| Crystal | Space group | System | Method | Theoretical minimum direct energy gap [eV] | measured |
|---|---|---|---|---|---|
| ordered Mg0.5Hg0.5Se | R3m, rhombohedral | - | r2SCAN+D3(BJ) | 0.635 | - |
| carbon(110) | Fd-3m, cubic | 13.8 Å film, hydrogen-capped | DFT-LDA | 2.061 | bulk C (Fd-3m): smallest direct gap = 7.3 eV (ultraviolet reflectance with Kramers-Kronig analysis) |
| antifluorite disodium telluride | - | - | PBEsol+D3(BJ) | 2.201 | - |
| rock-salt calcium monotelluride | - | - | GW (G0W0@PBE) | 4.020 | - |
| ordered In0.5Ga0.25Al0.25P(11-20) | P3m1, trigonal | 8.1 Å film | DFT (PBE) | 1.776 | - |
| Cs2PdF6(110) | Fm-3m, cubic | 6.3 Å film | DFT (PBE) | 2.343 | - |
| AlBN2 | R3m | - | HSE03 | 4.852 | - |
| SnBiSbTe4 | - | sheet, two layers, turned 180°, Te over Sb | HSE06@PBE | 0.725 | - |